Simulation summary

formula & space group & functional & result & experiment \\
\hline
rhombohedral Ge$_{3}$Te$_{4}$ & R$\bar{3}$m & r2SCAN+rVV10 & spectral position of the reflectivity minimum 480 nm; reflectivity at the dip wavelength 54 % & - \\
tetragonal HfCo$_{2}$Al$_{5}$ & I4/mmm & r2SCAN & DOS at the Fermi level (SOC included) 0.37 per eV per atom; SOC-corrected cohesive energy 4.63 eV per atom & - \\
tetragonal ordered PtSe$_{0.5}$S$_{0.5}$ & P$\bar{4}$m2 & r2SCAN & longitudinal e$_{max}$ 0.09 C m⁻²; largest longitudinal piezoelectric charge coefficient 2.2 pC/N; largest shear piezoelectric modulus d 5.8 pC/N; magnitude of the piezoelectric charge constant under hydrostatic pressure 0.0 pC/N; maximum longitudinal piezoelectric voltage coefficient g$_{33}$* 16.4 mV m/N; maximum thickness-mode electromechanical coupling coefficient k_t² 0.0 % & - \\
CuCrO2 & P63/mmc & r2SCAN+U & ∂E$_{g}$/∂p 8.7 meV/GPa; computed band-gap deformation potential dE_g/d ln V -1.39 eV; computed slope of the minimum direct gap vs. ln(V/V$_{0}$) -1.71 eV; volume scaling exponent of the magnetic moment 0.27; hydrostatic bulk modulus 159 GPa & CuCrO2 (R-3m): bulk modulus 156.7 GPa (powder, high-pressure X-ray diffraction) \\